First-principles data

r²SCAN run on Y2PtAu (Amm2) finished: shear modulus = 30.0 GPa, Young's modulus = 82.0 GPa, Poisson ratio = 0.36, density = 10.3 g/cm³, hydrostatic bulk modulus = 99.4 GPa, universal anisotropy index = 0.53
r²SCAN run on TaFeSi (P-62m) finished: largest spin moment within a sphere = 2.11 μB
r²SCAN run on cubic HfO2 (Fm-3m) finished: volume = 10.8 Å³ per atom [lab value: volume = 11.15 Å³/atom (diffraction)]
r²SCAN run on LaNiPdGe2 (P4/nmm) finished: unscreened plasma energy of free electrons = 4.37 eV, least unscreened plasma energy over polarisations = 3.09 eV, lowest plasmon = 15.01 eV, plasmonic quality −ε1/ε2 at 633 nm = 0.01, sunlight absorbed by an opaque piece = 43 %, daylight through a 10 nm film = 34 %
r²SCAN+U run on Cs3Na2UCl9 (P-3m1) finished: energy of formation = -2.20 eV per atom
HSE12s run on CaNi2In2(010) surface (C2/m), 6.0 Å film (remark: doubtful: it includes the strain energy of another functional's geometry) finished: surface energy = 0.97 J/m²
RS-DDH run on C6H10Se6 (C2), at 6 GPa finished: theoretical smallest direct gap = 1.839 eV
r²SCAN run on largely disordered NiTl on amorphous ZrO2 with 4.5 O/nm² between them (remark: a learned potential made the glass) finished: work function of the parted electrode = 4.112 eV
r²SCAN run on Ca2CuAu3 (Fmmm) finished: colour CIELAB (L*) = 78, colour CIELAB (a*) = -2, colour CIELAB (b*) = 7, colour CIELAB (C*) = 7
HSE06 run on Ni6OF11 (P1) finished: sizes of the largest moments within atomic spheres (Ni) = 1.80 μB, sizes of the largest moments within atomic spheres (O) = 0.81 μB
r²SCAN run on K2Ca4Si8O21 (P-1) finished: elastic constant (C11) = 135 GPa, elastic constant (C12) = 34.0 GPa, elastic constant (C13) = 51.6 GPa, elastic constant (C22) = 113 GPa, elastic constant (C23) = 46.8 GPa, elastic constant (C33) = 145 GPa
r²SCAN run on CaAg2IrF8(001) surface (P2/m), outermost layer a half layer of Ag, subsurface F finished: work function = 5.50 eV